{"formula": "tetragonal Mn₃Pt₄Al", "sg": "I4/mmm, No. 139", "xc": "DFT-r2SCAN", "maximum magnetic moment on an individual atom [Bohr magnetons]": 4.03, "saturation magnetisation μ_0M_s [T]": 0.00, "spin polarization ratio at the Fermi energy (absolute value) [%]": 0.00, "ferromagnetic stabilization energy relative to the lowest competing magnetic order [meV per magnetic atom]": -136}
{"formula": "cubic Hg₂Ni₃WO₈", "sg": "P4₃32, No. 212", "xc": "r²SCAN+U", "remark": "the magnetic order is undecided", "maximum magnetic moment on an individual atom [Bohr magnetons]": 1.68, "saturation magnetisation μ_0M_s [T]": 0.14, "ferromagnetic stabilization energy relative to the lowest competing magnetic order [meV per magnetic atom]": 0.0}
{"formula": "cubic Re₂FeNi₁₂Ir₈B₆", "sg": "Fm3̄m, No. 225", "xc": "DFT-r2SCAN", "maximum magnetic moment on an individual atom [Bohr magnetons]": 3.42, "saturation magnetisation μ_0M_s [T]": 0.35, "spin polarization ratio at the Fermi energy (absolute value) [%]": 77, "ferromagnetic stabilization energy relative to the lowest competing magnetic order [meV per magnetic atom]": 68}
{"formula": "alpha-NiS", "sg": "P63/mmc", "experiment": "ordered moment 1.5 μB (B8, for Ni, 0 K)", "xc": "DFT-r2SCAN", "maximum magnetic moment on an individual atom [Bohr magnetons]": 1.22, "saturation magnetisation μ_0M_s [T]": 0.00, "ferromagnetic stabilization energy relative to the lowest competing magnetic order [meV per magnetic atom]": -277}
{"formula": "Cu3Mo2O9", "sg": "P-1", "experiment": "Cu3Mo2O9 (monoclinic P2_1/m, P21/m): ordered moment 0.5 μB (for Cu, 1.6 K, neutron powder diffraction)", "xc": "r²SCAN+U+rVV10", "maximum magnetic moment on an individual atom [Bohr magnetons]": 0.71, "saturation magnetisation μ_0M_s [T]": 0.00, "ferromagnetic stabilization energy relative to the lowest competing magnetic order [meV per magnetic atom]": -9}
{"formula": "monoclinic Fe₅Pd₇", "sg": "C2/m, No. 12", "xc": "DFT-r2SCAN", "maximum magnetic moment on an individual atom [Bohr magnetons]": 3.42, "saturation magnetisation μ_0M_s [T]": 1.23, "spin polarization ratio at the Fermi energy (absolute value) [%]": 61, "ferromagnetic stabilization energy relative to the lowest competing magnetic order [meV per magnetic atom]": 29}
{"formula": "hexagonal Lu₂In", "sg": "P6₃/mmc, No. 194", "xc": "DFT-r2SCAN", "remark": "the magnetic order is undecided", "maximum magnetic moment on an individual atom [Bohr magnetons]": 0.13, "saturation magnetisation μ_0M_s [T]": 0.06, "spin polarization ratio at the Fermi energy (absolute value) [%]": 36, "ferromagnetic stabilization energy relative to the lowest competing magnetic order [meV per magnetic atom]": 1}
{"formula": "tetragonal Cu₃Co₉O₁₆", "sg": "P4̄m2, No. 115", "xc": "r²SCAN+U", "maximum magnetic moment on an individual atom [Bohr magnetons]": 2.47, "saturation magnetisation μ_0M_s [T]": 0.09, "ferromagnetic stabilization energy relative to the lowest competing magnetic order [meV per magnetic atom]": -3}
{"formula": "hexagonal EuTa₇O₁₉", "sg": "P6₃22, No. 182", "xc": "DFT-r2SCAN", "remark": "the magnetic order is undecided", "maximum magnetic moment on an individual atom [Bohr magnetons]": 6.05, "saturation magnetisation μ_0M_s [T]": 0.00, "ferromagnetic stabilization energy relative to the lowest competing magnetic order [meV per magnetic atom]": 0.0}
{"formula": "hexagonal Y₂MgN", "sg": "P6₃/mmc, No. 194", "xc": "DFT-r2SCAN", "remark": "the magnetic order is undecided", "maximum magnetic moment on an individual atom [Bohr magnetons]": 0.12, "saturation magnetisation μ_0M_s [T]": 0.13, "spin polarization ratio at the Fermi energy (absolute value) [%]": 8}
{"formula": "tetragonal YFe₂Ge₂", "sg": "I4/mmm, No. 139", "xc": "DFT-PBEsol", "maximum magnetic moment on an individual atom [Bohr magnetons]": 1.17, "saturation magnetisation μ_0M_s [T]": 0.00, "spin polarization ratio at the Fermi energy (absolute value) [%]": 0.00, "ferromagnetic stabilization energy relative to the lowest competing magnetic order [meV per magnetic atom]": -16}
{"formula": "tetragonal Ni₄Pd₅Au₃", "sg": "P4/mmm, No. 123", "xc": "DFT-r2SCAN", "remark": "the magnetic order is undecided", "maximum magnetic moment on an individual atom [Bohr magnetons]": 0.90, "saturation magnetisation μ_0M_s [T]": 0.28, "spin polarization ratio at the Fermi energy (absolute value) [%]": 43, "ferromagnetic stabilization energy relative to the lowest competing magnetic order [meV per magnetic atom]": 1}
{"formula": "L21 Co₂ZrSn", "experiment": "saturation moment per atom 0.4525 μB", "xc": "DFT-r2SCAN", "maximum magnetic moment on an individual atom [Bohr magnetons]": 1.25, "saturation magnetisation μ_0M_s [T]": 0.38, "spin polarization ratio at the Fermi energy (absolute value) [%]": 100, "ferromagnetic stabilization energy relative to the lowest competing magnetic order [meV per magnetic atom]": 119}
{"formula": "CuP2O6", "sg": "C2/c", "xc": "DFT-r2SCAN", "remark": "the magnetic order is undecided", "maximum magnetic moment on an individual atom [Bohr magnetons]": 0.75, "saturation magnetisation μ_0M_s [T]": 0.00, "ferromagnetic stabilization energy relative to the lowest competing magnetic order [meV per magnetic atom]": 0.0}
{"formula": "magnetite (Fe3O4)", "sg": "Fd-3m", "experiment": "ordered moment 4 μB (powder, for Fe, 298 K, A (tetrahedral) site, room temperature uncertain), saturation magnetisation 0.603 T (bulk value)", "xc": "DFT-r2SCAN", "maximum magnetic moment on an individual atom [Bohr magnetons]": 3.62, "saturation magnetisation μ_0M_s [T]": 0.64, "spin polarization ratio at the Fermi energy (absolute value) [%]": 100, "ferromagnetic stabilization energy relative to the lowest competing magnetic order [meV per magnetic atom]": -241}
{"formula": "rhombohedral Co₇H", "sg": "R3̄m, No. 166", "xc": "DFT-r2SCAN", "maximum magnetic moment on an individual atom [Bohr magnetons]": 1.98, "saturation magnetisation μ_0M_s [T]": 0.00, "spin polarization ratio at the Fermi energy (absolute value) [%]": 0.00, "ferromagnetic stabilization energy relative to the lowest competing magnetic order [meV per magnetic atom]": -13}
{"formula": "orthorhombic Fe₅Ga", "sg": "Cmmm, No. 65", "xc": "DFT-r2SCAN", "maximum magnetic moment on an individual atom [Bohr magnetons]": 2.82, "saturation magnetisation μ_0M_s [T]": 2.11, "spin polarization ratio at the Fermi energy (absolute value) [%]": 34, "ferromagnetic stabilization energy relative to the lowest competing magnetic order [meV per magnetic atom]": 82}
{"formula": "spinel zinc iron oxide", "experiment": "ordered moment 3 μB (single crystal, for Fe, 6 K, single-crystal neutron diffraction); ZnFe2O4 (spinel, Fd-3m): saturation magnetisation 0.319 T (film, nanostructure, sputtered, annealed 200 C in air, nanocrystalline, cation-disordered, field in plane)", "xc": "DFT-HSE06", "maximum magnetic moment on an individual atom [Bohr magnetons]": 4.06, "saturation magnetisation μ_0M_s [T]": 1.55}
{"formula": "cubic Sr₃MgO", "sg": "Pm3̄m, No. 221", "xc": "DFT-r2SCAN", "remark": "the magnetic order is undecided", "maximum magnetic moment on an individual atom [Bohr magnetons]": 0.08, "saturation magnetisation μ_0M_s [T]": 0.03, "spin polarization ratio at the Fermi energy (absolute value) [%]": 12}
{"formula": "monoclinic VB₂O₄", "sg": "P2₁, No. 4", "xc": "r²SCAN+U", "maximum magnetic moment on an individual atom [Bohr magnetons]": 2.23, "saturation magnetisation μ_0M_s [T]": 0.00, "ferromagnetic stabilization energy relative to the lowest competing magnetic order [meV per magnetic atom]": -15.3}
{"formula": "MnGa2", "sg": "P4/mmm", "xc": "DFT-r2SCAN", "maximum magnetic moment on an individual atom [Bohr magnetons]": 3.45, "saturation magnetisation μ_0M_s [T]": 0.00, "spin polarization ratio at the Fermi energy (absolute value) [%]": 0.00, "ferromagnetic stabilization energy relative to the lowest competing magnetic order [meV per magnetic atom]": -6}
{"formula": "tetragonal YFe₁₁B", "sg": "P4/nmm, No. 129", "xc": "DFT-r2SCAN", "maximum magnetic moment on an individual atom [Bohr magnetons]": 2.81, "saturation magnetisation μ_0M_s [T]": 2.00, "spin polarization ratio at the Fermi energy (absolute value) [%]": 55, "ferromagnetic stabilization energy relative to the lowest competing magnetic order [meV per magnetic atom]": 45}
{"formula": "hexagonal GdZnSn", "sg": "P6₃/mmc, No. 194", "xc": "DFT-r2SCAN", "maximum magnetic moment on an individual atom [Bohr magnetons]": 7.14, "saturation magnetisation μ_0M_s [T]": 0.00, "spin polarization ratio at the Fermi energy (absolute value) [%]": 0.00, "ferromagnetic stabilization energy relative to the lowest competing magnetic order [meV per magnetic atom]": -10}
{"formula": "orthorhombic Cu₂Mo₂O₅", "sg": "Pmm2, No. 25", "xc": "DFT-r2SCAN", "maximum magnetic moment on an individual atom [Bohr magnetons]": 0.19, "saturation magnetisation μ_0M_s [T]": 0.00, "spin polarization ratio at the Fermi energy (absolute value) [%]": 0.00}
{"formula": "gamma-Fe₂WO₆", "xc": "r²SCAN+U", "maximum magnetic moment on an individual atom [Bohr magnetons]": 3.96, "saturation magnetisation μ_0M_s [T]": 0.00}
{"formula": "rhombohedral La₂Rh", "sg": "R3̄m, No. 166", "xc": "DFT-r2SCAN", "remark": "the magnetic order is undecided", "maximum magnetic moment on an individual atom [Bohr magnetons]": 0.04, "saturation magnetisation μ_0M_s [T]": 0.05, "spin polarization ratio at the Fermi energy (absolute value) [%]": 2}
{"formula": "Bi2O3(SeO4)", "sg": "P21", "xc": "DFT-r2SCAN", "remark": "the magnetic order is undecided", "maximum magnetic moment on an individual atom [Bohr magnetons]": 0.64, "saturation magnetisation μ_0M_s [T]": 0.04}
{"formula": "trigonal V₂Ru₃Si", "sg": "P3̄m1, No. 164", "xc": "DFT-r2SCAN", "maximum magnetic moment on an individual atom [Bohr magnetons]": 0.70, "saturation magnetisation μ_0M_s [T]": 0.00, "spin polarization ratio at the Fermi energy (absolute value) [%]": 0.00, "ferromagnetic stabilization energy relative to the lowest competing magnetic order [meV per magnetic atom]": -18}
{"formula": "CaFeIn", "sg": "P4mm", "xc": "DFT-r2SCAN", "remark": "the magnetic order is undecided", "maximum magnetic moment on an individual atom [Bohr magnetons]": 3.04, "saturation magnetisation μ_0M_s [T]": 0.47, "spin polarization ratio at the Fermi energy (absolute value) [%]": 35, "ferromagnetic stabilization energy relative to the lowest competing magnetic order [meV per magnetic atom]": 1}
{"formula": "monoclinic GdAsO₃", "sg": "P2₁/c, No. 14", "xc": "DFT-r2SCAN", "remark": "the magnetic order is undecided", "maximum magnetic moment on an individual atom [Bohr magnetons]": 6.90, "saturation magnetisation μ_0M_s [T]": 1.26, "ferromagnetic stabilization energy relative to the lowest competing magnetic order [meV per magnetic atom]": 0.0}
{"formula": "rhombohedral AlVO₃", "sg": "R3c, No. 161", "xc": "r²SCAN+U", "maximum magnetic moment on an individual atom [Bohr magnetons]": 1.56, "saturation magnetisation μ_0M_s [T]": 0.50, "ferromagnetic stabilization energy relative to the lowest competing magnetic order [meV per magnetic atom]": 8}
{"formula": "orthorhombic Mg₁₅Hf₁₆WN₃₂", "sg": "Pmm2, No. 25", "xc": "DFT-r2SCAN", "maximum magnetic moment on an individual atom [Bohr magnetons]": 1.01, "saturation magnetisation μ_0M_s [T]": 0.02, "ferromagnetic stabilization energy relative to the lowest competing magnetic order [meV per magnetic atom]": 70}